DFT results

With DFT-r2SCAN, we obtain for Ru₅V₇ (Cmmm, No. 65) a mean Bader basin volume (V) of 10.0 Å³ and a mean Bader basin volume (Ru) of 17.9 Å³.
With DFT-r2SCAN, we obtain for In₂ZnPdIr₂TiHf₂ (Amm2, No. 38) a calculated band gap of 0.00 eV.
Calculations on Sc2CoCu (P4/mmm) with DFT-r2SCAN yield a states at the Fermi level of 0.64 per eV per atom.
With MS2, we obtain for zircon-type CrYO₄ a lattice constant a of 7.133 Å and a lattice constant c of 6.226 Å. Measurements on CrYO4 (I41/amd) find a = 7.112, c = 6.251 Å (diffraction).
With HSE06+D3, we obtain for SO₂ (Aea2, No. 41) (under uniaxial strain of +1.6% in the [100] direction, other dimensions fixed) a calculated band gap of 4.55 eV.
With r²SCAN with HSE06 band edges, we obtain for interstitial Li in Li5ReO6 (C2/m) (remark: further charges may be stable) an emission width at 300 K (hole capture at charge 0) of 0.66 eV.
With DFT-r2SCAN, we obtain for SnK₂O₂ (P2₁2₁2₁, No. 19) (at a temperature of 300 K) a median free path (heat carriers) of 14 nm, a median speed (heat carriers) of 1.9 km/s and a median lifetime (heat carriers) of 6.3 ps.
Calculations on CuNpO₈Te₂ (P1̄, No. 2) with r²SCAN+U+rVV10 yield an energy above hull of 50 meV/atom, a density of 6.40 g/cm³ and a formation energy with spin-orbit coupling of -1.712 eV/atom.
With DFT-HSE06, we obtain for B on Be's site next to interstitial H in wurtzite BeO (P63mc) (remark: B_Be–H_i(-4) may not be converged; B_Be(-4) can rearrange into a lower defect; B_Be(-4) may not be converged) a binding energy (positive if they attract) (Fermi level at the conduction band's bottom) of -0.18 eV.
Calculations on In₄CoPd (P4/mmm, No. 123) with HSE12s+SOC (remark: doubtful: the run may have ended in a false, metastable or unconverged electronic or spin state) yield a calculated band gap of 0.00 eV.
With DFT-r2SCAN, we obtain for AcAs (Fm-3m) a r2SCAN gap without the coupling of 0.32 eV.
With MACE-MPA-0 (machine-learned potential), we obtain for Cs₂N₃Br (P4/mbm, No. 127) an elastic constant C44 of 3.62 GPa, a Poisson's ratio (Hill average) of 0.301, a longitudinal speed of sound in a polycrystal of 2.462 km/s, a transverse speed of sound in a polycrystal of 1.314 km/s and an elastic Debye temperature of 139.6 K.
With HSE06+D3, we obtain for SeS (P1, No. 1) (biaxial ε_∥ = +2%, (001) plane) a calculated smallest direct gap of 3.146 eV, an energy relative to the unstrained cell of 0.512 meV/atom and a mean in-plane stress, positive in tension of 0.210 GPa.
With DFT-r2SCAN, we obtain for Ta₂CN (P4/mmm, No. 123) a shear modulus of 189 GPa, a Young's modulus of 481 GPa, a Poisson ratio of 0.27, a density of 14.8 g/cm³, a hydrostatic bulk modulus of 347 GPa and a universal anisotropy index of 0.80.
Calculations on the interface between Rh(111) and HfO₂(210) (polar orthorhombic hafnia structure) with r²SCAN+rVV10 with HSE06 band edges yield an electron barrier of 3.23 eV.
Calculations on CuPtTi₂ (P4/mmm, No. 123) with DFT-r2SCAN yield a sizes of spin moments (with spin-orbit coupling, Ti) of 0.60 μB.
Calculations on AlY (Cmcm, No. 63) with DFT (LDA) yield a density of states within about 0.2 eV of the Fermi level of 1.201 states/eV per atom and a mean Fermi velocity of 2.667 10⁵ m/s.
Calculations on Fe₂Ba₃O₆ (P2₁/c, No. 14) with DFT-r2SCAN yield a largest atomic moment of 3.46 μB, a magnetisation of 0.00 T and a lead of parallel spins over the best other order of -192 meV per magnetic atom.
Calculations on In3YSb2Te6 (Cm) with PBE0-1/3 yield a calculated smallest direct gap of 1.909 eV.
Calculations on PrBi (P4/mmm) with r²SCAN+rVV10 yield a unscreened plasma energy of free electrons of 3.86 eV, a least unscreened plasma energy over polarisations of 2.59 eV, a lowest plasmon of 14.09 eV, a sunlight absorbed by an opaque piece of 46 %, a daylight through a 10 nm film of 23 % and a width of hyperbolic range of 0.12 eV.
Calculations on AsPO₂F₂ (P1, No. 1) with DD-RSH-CAM yield a calculated band gap of 6.30 eV.
Calculations on ZnCdNi (Imma, No. 74) with r²SCAN+rVV10 yield a shear modulus of 53 GPa and a Young's modulus of 139 GPa.
With r²SCAN+rVV10 with HSE06 band edges, we obtain for MgRh₂O₄(100) [Fd3̄m]/Ga₂O₃(100) [C2/m] a valence offset (film less substrate) of 1.33 eV and a conduction offset (film less substrate) of 0.279 eV.
With r²SCAN+U, we obtain for W3Si2O13 (P31m) (remark: without LO-TO splitting) a highest zone-center phonon of 1187 cm⁻¹.
Calculations on Y8SiTe4Se3 (R-3m) with r²SCAN+rVV10 yield a nearest neighbours (Y–Si) of 2.78 Å, a nearest neighbours (Y–Se) of 2.85 Å and a nearest neighbours (Y–Te) of 3.10 Å.
With DFT-r2SCAN, we obtain for AuPd₄Nb₅ (P4/mmm, No. 123) a shear modulus of 75.7 GPa, a Young's modulus of 202 GPa, a Poisson ratio of 0.33, a density of 11.1 g/cm³, a hydrostatic bulk modulus of 202 GPa and a universal anisotropy index of 2.7.
Calculations on Fe₄HfB (P6/mmm, No. 191) with DFT-r2SCAN yield an interband ε2 (3 eV) of 16 and an interband ε2 (5 eV) of 8.8.
With DFT-r2SCAN, we obtain for SnNi₂Zr₂Sb (I4̄2d, No. 122) a unscreened plasma energy of free electrons of 3.42 eV, a least unscreened plasma energy over polarisations of 3.30 eV, a lowest plasmon of 0.84 eV, a width of clear window above plasmon of 0.11 eV, a sunlight absorbed by an opaque piece of 57 % and a daylight through a 10 nm film of 24 %.
Calculations on IrRhZr₂ (Pm, No. 6) with DFT-r2SCAN yield an elastic constant (C44) of 60.8 GPa, an elastic constant (C55) of 8.5 GPa, an elastic constant (C66) of 80.7 GPa, an elastic constant (C15) of 18.8 GPa, an elastic constant (C25) of -5.1 GPa and an elastic constant (C35) of 2.1 GPa.
Calculations on NpBaLiO₅ (C2/c, No. 15) with DFT-HSE06 yield a calculated least direct gap of 3.04 eV, a calculated band gap with spin-orbit coupling of 2.62 eV and a calculated least direct gap with spin-orbit coupling of 2.62 eV.
With DFT-r2SCAN, we obtain for Zn₃MgBa₂Si₄ (P4̄m2, No. 115) a mean Bader basin volume (Ba) of 25.2 Å³, a mean Bader basin volume (Mg) of 6.7 Å³, a mean Bader basin volume (Zn) of 17.1 Å³ and a mean Bader basin volume (Si) of 26.3 Å³.
With r²SCAN+rVV10, we obtain for C8H8CuN10O4 (P21/c) a magnetic moment of 0.03 μB per atom.